Simulation summary

At the LDA level, TiNbCo5Al (space group Pmm2) shows a volume per atom of 11.5 Å^3/atom.
At the PBEsol level, Nb2CoCu (space group I4/mmm, no. 139) (+1.5% uniaxial strain along [110]) shows a volume per atom of 14.2 Å^3/atom.
According to r2SCAN+rVV10, RbCrP2Se7 (space group C2, no. 5) has a volume per atom of 27.6 Å^3/atom.
At the r2SCAN+SOC level, Pd6Si (space group P4/mmm, no. 123) shows a volume per atom of 15.1 Å^3/atom.
At the PBEsol level, KZrCl3 (space group P63/mmc) shows a volume per atom of 25.4 Å^3/atom.
According to PBEsol, ScHf2B6 (space group P6/mmm, no. 191) has a volume per atom of 9.7 Å^3/atom.
At the r2SCAN level, TiRuO3 (space group R3c, no. 161) shows a volume per atom of 10.3 Å^3/atom.
According to PBEsol, CsScMnCl6 (space group P312, no. 149) has a volume per atom of 31.2 Å^3/atom.
According to HSE06, HfAgCu4 (space group F-43m, no. 216) has a volume per atom of 14.1 Å^3/atom.
At the r2SCAN+rVV10 level, In3Ta2O6 (space group P63/mcm, no. 193) shows a volume per atom of 16.0 Å^3/atom.
At the SevenNet-l3i5 (machine-learned potential) level, Mg4Sc4ZnCu (space group Cmmm, no. 65) (remark: doubtful: it relaxed to a cell whose proportions differ from the given one's by over 8%) shows a volume per atom of 21.6 Å^3/atom.
At the HSE06 level, stannite-type Cu2CdSiTe4 shows a volume per atom of 28.3 Å^3/atom.
At the r2SCANh level, angelellite (Fe4O3(AsO4)2) shows a volume per atom of 11.1 Å^3/atom. As measured, it has a volume of 11.08 Å³/atom (diffraction).
At the r2SCAN+rVV10 level, a disordered solid solution of Cd0.371Mg0.629Te (space group F-43m, no. 216) shows a volume per atom of 33.8 Å^3/atom.
According to HISS, Fe5Ni4Si3 (space group Imm2, no. 44) has a volume per atom of 11.4 Å^3/atom.
At the r2SCAN level, inverse Heusler Mn2CoGe (space group F-43m) (remark: doubtful: the run may have ended in a false, metastable or unconverged electronic or spin state) shows a volume per atom of 13.2 Å^3/atom.
At the HSE12s level, BaAg2SiSe2Te2 (space group C2) (remark: doubtful) shows a volume per atom of 29.5 Å^3/atom.
According to r2SCAN, Ti2AlN (space group P63/mmc) (-2% uniaxial strain along [1-100]) has a volume per atom of 12.9 Å^3/atom.
According to r2SCAN+U, CsCu3O2 (space group P-3m1, no. 164) has a volume per atom of 20.9 Å^3/atom. Experiment gives it a volume of 21.65 Å³/atom (diffraction).
At the r2SCAN+D3(BJ) level, InBiO4 (space group Cmmm) (+0.75% biaxial strain in the (001) plane) shows a volume per atom of 13.4 Å^3/atom.
At the r2SCAN level, YAgSi2 (space group Cmcm, no. 63) shows a volume per atom of 18.7 Å^3/atom.
According to r2SCAN, iridium diboride (space group C2/m, no. 12) has a volume per atom of 9.4 Å^3/atom.
According to r2SCAN, LaScIn2O6 (space group R-3, no. 148) (+1.6% uniaxial strain along [11-20]) has a volume per atom of 15.2 Å^3/atom.
At the PBEsol level, Pb5Sn2Te7 (space group Immm, no. 71) (Immm order with 48% unlike pairs) shows a volume per atom of 32.8 Å^3/atom.
According to PBEsol, Nb3Mo2Ru (space group Cmmm, no. 65) (-0.75% biaxial strain in the (001) plane) has a volume per atom of 15.8 Å^3/atom.
At the r2SCAN level, CaTiIrAl (space group P4/nmm, no. 129) shows a volume per atom of 17.3 Å^3/atom.
At the HSE06+D3 level, C15 HfV2 shows a volume per atom of 16.4 Å^3/atom. When HfV2 (Fd-3m) is measured, the volume is 16.97 Å³/atom (diffraction).
According to r2SCAN+rVV10, Rb2TlInCl4 (space group P2/m, no. 10) has a volume per atom of 33.5 Å^3/atom.
According to r2SCAN, Ti8ReFe7 (space group Pm-3m) has a volume per atom of 13.0 Å^3/atom.
At the r2SCAN level, TiNbCo4 (space group F-43m) shows a volume per atom of 12.7 Å^3/atom.
At the r2SCAN+U level, KEuCu2F8 (space group I422, no. 97) shows a volume per atom of 13.9 Å^3/atom.
According to r2SCAN+rVV10, C15H15NO4 (space group P-1) has a volume per atom of 9.0 Å^3/atom.